[r²SCAN+rVV10] K2Ce2MnSe6 (C2/m, #12): site-averaged Mn spin moment (incl. induced contributions) = 5 Bohr magnetons
[HSEsol] ZrCrTa2C4 (C2/m, #12): near-Fermi-level density of states (DOS, window half-width ≈ 0.4 eV) = 0.158 states/eV per atom, spin polarization P close to the Fermi level = -28.77 %, maximum local spin moment = 2.606 Bohr magnetons
[r²SCAN] La4ZnSn8 (Pmm2, #25) (remark: metallic, and in good metals electrons carry most of the heat): Pugh's ductility index (B/G) = 1.70, vl = 3.79 km/s, transverse elastic wave velocity vt = 2.18 km/s, Debye sound velocity vD = 2.42 km/s, Debye temperature = 235 K, κ_min = 0.48 W/mK
[r²SCAN] MgFe2 (P63/mmc, #194), neutral iron on the magnesium site (Fe_Mg), simulation box of 36 atoms: near-Fermi-level density of states (DOS, window half-width ≈ 0.4 eV) = 0.711 states/eV per atom, spin polarization P close to the Fermi level = -51.91 %, cell spin magnetic moment = 62.65 Bohr magnetons, maximum local spin moment = 3.142 Bohr magnetons
[r²SCAN+rVV10] AuAsTe4 (C2/m): Fermi-level density of states = 0.46 per eV per atom
[rev-vdW-DF2] TlHgCl3 (Pnma, #62): V/N = 27.8 Å³ per atom
[SG4] Ti3Sb (Pm-3m, #221), (311) slab, 12.4-Å-thick slab (remark: doubtful: it includes the strain energy of another functional's geometry): surface energy γ = 1.81 J/m²
[r²SCAN] Tb3Pd7P4 (C2/m, #12), (010) slab, Tb3Pd7P4-terminated, with Tb3Pd7P4 beneath: workfunction = 4.11 eV
[r²SCAN+rVV10] C6H8ClCuN2 (C2/c, #15): average partial charge on nitrogen by Bader partitioning = -1.30 e, average partial charge on hydrogen by Bader partitioning = 0.07 e, average partial charge on copper by Bader partitioning = 0.74 e, average partial charge on carbon by Bader partitioning = 0.33 e, average partial charge on chlorine by Bader partitioning = -0.70 e
[r²SCAN] Rb2NpTa3O12 (R-3m): energy above the ground-state hull = 33 meV per atom, E_coh = 6.41 eV per atom, theoretical density = 6.42 g/cm3, formation enthalpy with spin-orbit coupling = -2.887 eV per atom
[PET-OMAD-S (machine-learned potential)] Mg4TeS2Se (Pmm2): V/N = 25.8 Å³ per atom
[revTPSS] Mg2Cu (Fddd, #70): heat of formation = -0.06 eV per atom; vs measured: formation enthalpy = -26.4 kJ/mol (powder, solution calorimetry in liquid tin)